Calculated properties

Q: What does hybrid DFT (HSE06) give for orthorhombic NpBr2Cl2 (Cmmm)?
A: The calculated band-gap energy is 2.6 eV.

As measured, PbBr2 (Pnma) has a band gap of 4.1 eV (8 K, two-photon excitation spectroscopy).
Task: estimate the r2SCAN with spin–orbit coupling result for cotunnite-type lead(II) bromide (Pnma).
Answer: r2SCAN-calculated gap including spin-orbit effects 2.91 eV

Q: What does hybrid DFT (HSE06) give for monoclinic CaCoTeO5 (C2/c)?
A: The calculated band-gap energy is 2.7 eV.

In experiments on unstrained MoP (P-6m2), the volume is 14.35 Å³/atom (diffraction).
Task: estimate the r2SCAN+SOC result for MoP (P-6m2) (+0.8% uniaxial strain along [1-100]).
Answer: cell volume per atom 14 Å³ per atom

Task: estimate the r2SCAN+rVV10 result for triclinic C16H20O2 (P-1).
Answer: mean Bader effective charge QB of C 0.11 e, mean Bader effective charge QB of H 0.03 e and mean Bader effective charge QB of O -1.17 e

Task: estimate the DFT (r2SCAN) result for tetragonal Zr2SnSb3 (P-4m2) (remark: metallic, and in good metals electrons carry most of the heat).
Answer: K/μ 2.10, vl 4.43 km/s, speed of sound (transverse waves) 2.39 km/s, vm 2.67 km/s, Debye temp. 275 K and minimum lattice thermal conductivity 0.61 W/(m·K)

Q: What does r2SCAN with spin–orbit coupling give for GeAs2O7 (P-1)?
A: The r2SCAN-calculated gap including spin-orbit effects is 3.49 eV.

Task: estimate the DFT (r2SCAN) result for the (010) facet of orthorhombic Li2Mg2Nb5Ir5Zn4Ga2 (Imm2) (remark: may be polar).
Answer: γ_surf 1.9 J m⁻²

Q: What does r2SCAN+U give for monoclinic Bi3NiMn2O9 (C2/c)?
A: The principal component of the electric field gradient at the nickel site is 2.34 ×10²¹ V/m², the EFG asymmetry parameter η at the Ni site is 0.09, the Ni quadrupolar coupling constant CQ (absolute value) is 9.16 MHz, the highest NQR transition frequency for Ni is 4.58 MHz, the principal component of the electric field gradient at the manganese site is 1.77 ×10²¹ V/m² and the EFG asymmetry parameter η at the Mn site is 0.38.

Task: estimate the hybrid DFT (HSE06) result for triclinic YPSe3S (P-1).
Answer: calculated Eg^dir 2.18 eV and calculated band gap with SOC 2.09 eV

Task: estimate the DFT (r2SCAN) result for tetragonal SrAu6Sn2 (P4/mmm).
Answer: calculated band gap with SOC 0.00 eV

Q: What does DFT (r2SCAN) give for rhombohedral Mg3Pd3Al (R-3m) (remark: metallic, and in good metals electrons carry most of the heat)?
A: The K/μ is 3.16, the vl is 4.88 km/s, the speed of sound (transverse waves) is 2.30 km/s, the vm is 2.59 km/s, the Debye temp. is 299 K and the minimum lattice thermal conductivity is 0.79 W/(m·K).

Task: estimate the r2SCAN+rVV10 shifted to the HSE06 gap result for orthorhombic FrLi2P (Pmmn).
Answer: static refractive index n(0) 2.46, ε_inf 6.07, real refractive index (589 nm) 2.90, optical birefringence (λ → ∞) 0.242, optical anisotropy Δn (589 nm) 0.554 and photon energy hν at the 1 per micron onset of direct absorption 1.70 eV

Q: What does DFT (r2SCAN) give for the (010) surface of Hf2TiN (Immm)?
A: The γ_surf is 2.0 J m⁻².

Task: estimate the hybrid DFT (HSE06) result for orthorhombic SrCdGa4O8 (Imm2).
Answer: calculated Eg^dir 4.04 eV and calculated band gap with SOC 3.95 eV

Task: estimate the DFT (r2SCAN) result for tetragonal Lu5Ga3O (I4/mcm).
Answer: enthalpy of formation -1.2 eV/atom